Calculated properties

compound  symmetry  case  theory  computed E_gap [eV]  observed
VW2S6  Cm  on the lattice of TaW2S6  r2SCAN+D3(BJ)  0.00  -
SrCuSCl  P4/nmm  -  WC  0.89  -
TaW  P4/nmm  -  DFT-HSE06  0.00  -
PbZn3SSe3  Cm  on the lattice of HgZn3SSe3  TASK  1.80  -
CH7P7O4  Pc  -1% biaxial strain in the (100) plane  r2SCAN+D3(BJ)-ATM  1.38  -
cristobalite-type germanium oxide  P41212  -1.6% uniaxial strain along [110]  DFT-HSE06  5.33  unstrained GeO2 (rutile, P42/mnm): band gap = 4.68 eV (10 K, optical absorption)
La2Pd2Pt6Sb  Amm2  -  DFT-r2SCAN  0.00  -
CuAg3Cd2Ge2S4Se4  C2  -  SCAN0  1.98  -